With DFT (r2SCAN), we obtain for orthorhombic Cu2SiO3 in Cmc2_1, #36 an elastic modulus c11 of 253 GPa, an elastic modulus c12 of 102 GPa, an elastic modulus c13 of 24.1 GPa, an elastic modulus c22 of 99.7 GPa, an elastic modulus c23 of 21.1 GPa and an elastic modulus c33 of 75.9 GPa.

Calculations on rhombohedral La2Ir5B2 in R-3m, #166 with DFT (r2SCAN) yield a mean Bader effective charge QB of La of 1.52 e, a mean Bader effective charge QB of Ir of -0.64 e and a mean Bader effective charge QB of B of 0.09 e.

With r2SCAN+rVV10, we obtain for orthorhombic NaInBr4 in P2_12_12_1, #19 a K/G of 2.15, a longitudinal wave speed cL of 2.38 km s⁻¹, a transverse wave speed cT of 1.28 km s⁻¹, a Debye velocity of 1.43 km s⁻¹, a Debye temp. of 135 K and a minimum lattice thermal conductivity of 0.28 W/(m·K).

Calculations on monoclinic CaMoSbO6 in C2/c, #15 with r2SCAN+U yield an upper limit of the phonon spectrum of 740 cm^-1, a highest Γ-point LO phonon wavenumber of 740 cm^-1, a mean phonon frequency of 371 cm^-1, a TD derived from the average phonon frequency of 712 K, a maximum phonon gap of 32 cm^-1 and a zero-point energy of 69.1 meV atom⁻¹.

Calculations on orthorhombic SO2ClF in Pca2_1, #29 with r2SCAN+rVV10 yield a mean S Bader volume of 5.1 Å³, a mean Cl Bader volume of 29.4 Å³, a mean O Bader volume of 18.4 Å³ and a mean F Bader volume of 15.3 Å³.

With DFT (r2SCAN), we obtain for SrZnGaGe2 in I-4m2 a L* value of 83, an a* of -1, a b* coordinate in CIELAB colour space of 0.00 and a C*ab of 1.

With DFT (r2SCAN), we obtain for tetragonal V3FeRu2 in P4/mmm, #123 an unscreened Drude plasma frequency ħω_p of 4.23 eV, a minimum unscreened ħω_p over polarizations of 3.66 eV, a lowest bulk plasmon energy of 11.03 eV, a solar absorptance of an opaque sample of 38 %, a luminous transmittance T_lum for a 10 nm thin film of 13 % and a hyperbolic bandwidth of 0.00 eV.

Calculations on tetragonal MnV2O4 in I4_1/a, #88 with r2SCAN+U yield a V quadrupolar coupling magnitude of 9.74 MHz, a highest ν_NQR(V) of 2.08 MHz, a Vzz at the O nucleus of -0.78 ×10²¹ V/m², an O quadrupolar asymmetry parameter ηQ of 0.36, an O quadrupolar coupling magnitude of 0.482 MHz and a highest ν_NQR(O) of 0.141 MHz.

With HSE06+SOC, we obtain for holes in monoclinic CaMg3Si4O12 in C2, #5 a Seebeck coefficient S at T = 900 K and doping concentration 1e+18 cm⁻³ of 842 uV/K, a Seebeck coefficient S at T = 900 K and doping concentration 1e+19 cm⁻³ of 643 uV/K, a Seebeck coefficient S at T = 900 K and doping concentration 1e+20 cm⁻³ of 445 uV/K and a Seebeck coefficient S at T = 900 K and doping concentration 1e+21 cm⁻³ of 246 uV/K.

Calculations on rhombohedral Ba2PdAu6Si in R-3m, #166 with DFT (r2SCAN) yield a DOS at the Fermi level of 0.38 per eV per atom.

Calculations on a monoclinic Na2UTe2O10(20-1) slab in C2/m, #12 (terminated by O over Na) with DFT (r2SCAN) yield a tensile surface stress τ averaged over in-plane directions of 0.3 N/m.

Calculations on tetragonal TaVPt14 in P4/mmm, #123 with DFT (r2SCAN) yield a highest spin moment in any atom-centred sphere of 1.35 Bohr magnetons.

With DFT (r2SCAN), we obtain for PdCu2Zn5 in I4/mmm a cell volume per atom of 13.2 A^3/atom.

Calculations on Y5HfN6 in C2/m with DFT (r2SCAN) yield a cell volume per atom of 14.0 A^3/atom.

With SevenNet-l3i5 (machine-learned potential), we obtain for orthorhombic LaTaO4 an E_f of -3.24 eV atom⁻¹.

Calculations on a S vacancy in monoclinic Mg6SeS5 in C2/m, #12 (4g site at (0, 0.33, 0)) with r2SCAN with HSE06 band edges (remark: further charges may be stable) yield a (+1/+2) CTL above the VBM of 2.29 eV, a (+1/+2) CTL below the CBM of 1.25 eV, a (0/+1) CTL above the VBM of 2.63 eV and a (0/+1) CTL below the CBM of 0.90 eV.

With DFT (r2SCAN), we obtain for rhombohedral NaTmS2 in R-3m, #166 a magnetic moment of 0.50 μB/atom.

Calculations on tetragonal Sc4Ru3Cu in P4/mmm, #123 with DFT (r2SCAN) yield a bulk modulus of 137 GPa.

Calculations on monoclinic Ni4ZnSb in C2/m, #12 with DFT (r2SCAN) yield a calculated E_gap with SO coupling of 0.00 eV.

Calculations on the (100) surface of KSbF6 in Fm-3m with DFT (r2SCAN) yield an E_surf of 0.09 J m⁻².

Calculations on monoclinic K2Zn2O3 in P2_1/c, #14 with DFT (r2SCAN) yield a mh* (5° from a*) of 0.60 m_e, an effective mass of holes in the b direction of 1.9 m_e and a hole eff. mass (5° from c) of 5.4 m_e.

Calculations on monoclinic Sr(SCN)2 in C2/c, #15 with DFT (r2SCAN) yield a cell volume per atom of 19.2 A^3/atom. Experimentally, it has a volume of 19.12 Å³/atom (diffraction).

Calculations on triclinic K5SrNa2Ag4As4 in P1, #1 (middle one of the dopant pairs) with vdW-DF-C09 (remark: doubtful: it includes the strain energy of another functional's geometry) yield a binding energy Eb of the defect pair (negative for attraction) of -0.011 eV.

With HSE06+D3(BJ), we obtain for rhombohedral TaBTe in R-3m, #166 a calculated VBM–CBM gap of 0.00 eV.

Calculations on triclinic BaCuCo2F8 in P-1, #2 with r2SCAN+U yield a closest Cu–F contact distance of 1.91 Å, a closest Co–F contact distance of 1.95 Å and a closest Ba–F contact distance of 2.62 Å.

With hybrid DFT (HSE06), we obtain for monoclinic MnSc2TiO6 in P2_1/c, #14 a calculated minimum direct band gap of 3.03 eV.

Calculations on Ni4In7Sn in P-43m with hybrid DFT (HSE06) (remark: doubtful) yield a density of states N(E) averaged over approximately EF ± 0.4 eV of 0.368 states/eV per atom and an excess enthalpy over a mechanical mixture of Fm-3m NiSn2 and Fm-3m NiIn2 of -7.315 meV atom⁻¹.

Calculations on tetragonal CoGaTeO6 in P4_2nm, #102 with r2SCAN+U yield a highest infrared-active longitudinal optical mode frequency of 787 cm^-1.

With DFT (r2SCAN), we obtain for trigonal Pt2In3 in P-3m1, #164 (-3% uniaxial strain parallel to [0001]) a density of states N(E) averaged over approximately EF ± 0.2 eV of 0.217 states/eV per atom and a uniaxial tensile stress (negative in compression) of -4.858 GPa.

With DFT (r2SCAN), we obtain for Ca6MgIn5 in Cmmm a 400–700 nm absorption cross section per volume of a sphere in water in the small-particle limit of 22 μm²/μm³ and a 700–1350 nm absorption cross section per volume of a sphere in water in the small-particle limit of 7.6 μm²/μm³.

With DFT (r2SCAN), we obtain for orthorhombic SrCaPdSi3 in Fmmm, #69 a shear modulus G of 44.1 GPa, an elastic modulus (E) of 110 GPa, a Poisson's ratio σ of 0.25, a theoretical density of 4.00 g/cm³, a bulk modulus B of 68.5 GPa and an A^U of 0.56.

Calculations on monoclinic La8PtAu2 in C2/m, #12 with DFT (r2SCAN) yield a 5d orbital population per La atom (occupied states) of 2.3, a centre of gravity of the occupied La 5d states with respect to the Fermi energy of -1.39 eV, a 4f orbital population per La atom (occupied states) of 0.1, a centre of gravity of the occupied La 4f states with respect to the Fermi energy of -1.33 eV, a 5d orbital population per Pt atom (occupied states) of 8.9 and a centre of gravity of the occupied Pt 5d states with respect to the Fermi energy of -3.43 eV.